NbRh₃Y₂ (No. 166) | DFT-r2SCAN | absorption cross section per particle volume (C_abs/V) for a small sphere immersed in water, 400 to 700 nm: 13 μm²/μm³ | absorption cross section per particle volume (C_abs/V) for a small sphere immersed in water, 700 to 1350 nm: 4.9 μm²/μm³
In (No. 70) | DFT-r2SCAN | CIELAB lightness L*: 96 | a* value: -1 | b*: 0.00 | chroma in the CIE L*a*b* colour space: 1
In₂SSe (No. 156), hole-type charge carriers | HSE06 + SOC | absolute Seebeck coefficient S(T = 900 K) at doping level N = 1e+18 cm⁻³: 622 μV/K | absolute Seebeck coefficient S(T = 900 K) at doping level N = 1e+19 cm⁻³: 440 μV/K | absolute Seebeck coefficient S(T = 900 K) at doping level N = 1e+20 cm⁻³: 248 μV/K | absolute Seebeck coefficient S(T = 900 K) at doping level N = 1e+21 cm⁻³: 88 μV/K
Br₅Li₃Tl₂ (No. 12), +1% biaxial (001) strain at constant perpendicular cell length | DFT-PBEsol | calculated energy gap: 3.02 eV
B₄C (No. 8), H in an interstitial position (Hᵢ) | r2SCAN with HSE06 band edges | (+/-) CTL above the VBM: 2.35 eV | (+/-) CTL below the CBM: 1.45 eV
tetragonal NbO₄Y | DFT-r2SCAN | volume: 12.4 A^3/atom; vs measured: NbO4Y (C2/c): volume 12.22 Å³/atom (diffraction)
Nb₂SnTa (No. 123) | Eliashberg theory (on r2SCAN's linear response, with PBEsol's spin-orbit correction) | electronic heat capacity coefficient calculated with r2SCAN, after any correction for spin-orbit interaction: 9.47 mJ/(mol K²) | r2SCAN superconducting critical temperature from the anisotropic Eliashberg equations with any spin–orbit coupling (SOC) correction applied: 0.4 K | electron-phonon coupling constant: 0.39 | T_c (isotropic Migdal–Eliashberg): 0.3 K | intrinsic London penetration depth from r²SCAN, with any correction for spin-orbit coupling: 64 nm | intrinsic coherence length ξ_0 (r²SCAN, SOC-corrected where applicable): 1339 nm; vs measured: Nb2SnTa (Pm-3n): superconducting temperature 16.4 K
AlCo₆Fe₃In₂ (No. 71) | r2SCAN+rVV10 | volume: 12.4 A^3/atom